First-principles data

DFT (r2SCAN) predicts that orthorhombic ordered Ba<sub>0.5</sub>Ca<sub>2.5</sub>Mg in Immm has a volume of 41.0 Å³/atom.
DFT-PBEsol gives guanajuatite (bismuth selenide) (uniaxial strain ε = +1.5% along [010]) a volume of 27.6 Å³/atom. When unstrained Bi2Se3 (Pnma) is measured, the volume is 28.11 Å³/atom (diffraction).
HSE06+D3(BJ) gives monoclinic ZnAsS<sub>3</sub> in C2/m a volume of 19.9 Å³/atom.
SevenNet-0 (machine-learned potential) predicts that triclinic CuMnO<sub>2</sub> in P-1 (uniaxial strain ε = -2% along [100]) has a volume of 12.0 Å³/atom. Experiment gives unstrained CuMnO2 (C2/m) a volume of 11.38 Å³/atom (diffraction).
DFT (r2SCAN) gives Tc8Co in I4/mmm a volume of 13.9 Å³/atom.
DFT (r2SCAN) gives monoclinic Ba<sub>2</sub>PtAu<sub>6</sub>Zn in C2/m a volume of 24.3 Å³/atom.
r²SCAN+U+rVV10 predicts that rhombohedral PbMnIn<sub>2</sub>I<sub>6</sub> in R3 has a volume of 40.6 Å³/atom.
DFT-PBEsol gives monoclinic ordered Ba<sub>0.5</sub>Ca<sub>0.5</sub>Se<sub>0.5</sub>Te<sub>0.5</sub> in P2<sub>1</sub>/m a volume of 33.0 Å³/atom.
DFT (r2SCAN) predicts that cubic Mg<sub>2</sub>RuH<sub>6</sub> in Fm-3m (uniaxial strain ε = -2% along [111]) has a volume of 7.9 Å³/atom.
hybrid DFT (HSE06) gives tetragonal HfPdAu in I4mm a volume of 17.6 Å³/atom.
r²SCAN+rVV10 gives monoclinic C<sub>13</sub>H<sub>13</sub>NO<sub>3</sub> in P2<sub>1</sub> a volume of 8.9 Å³/atom.
DFT (r2SCAN) predicts that tetragonal Ti<sub>4</sub>RuRh in P4/mmm has a volume of 15.2 Å³/atom.
SCAN gives Cs2SCl6 in Fm-3m a volume of 29.9 Å³/atom.
DFT-PBEsol gives trigonal ordered Si<sub>0.125</sub>Ge<sub>0.875</sub> in P3m1 a volume of 22.4 Å³/atom.
DFT (r2SCAN) predicts that ZnIn2SiN4 in Pna21 has a volume of 12.7 Å³/atom.
DFT (LDA) gives alpha-tin monosulfide in Pnma a volume of 22.7 Å³/atom. Experimentally, SnS (Pnma) has a volume of 24.31 Å³/atom (diffraction).